Calculated properties

r²SCAN run on ZnGaSn2 in R3m finished: cell volume per atom = 23 Å³/atom
HSE run on Sr3Co2CmO8 in Cm finished: calculated band gap in one spin channel = 3.41 eV
r²SCAN+rVV10 run on ordered LaSe₀.₅S₀.₅ in Pmmn, No. 59 finished: formation energy per atom = -2.4 eV/atom
r²SCAN run on delafossite LaCuO2 in R-3m finished: cell volume per atom = 18 Å³/atom [lab value: volume = 18.10 Å³/atom (diffraction)]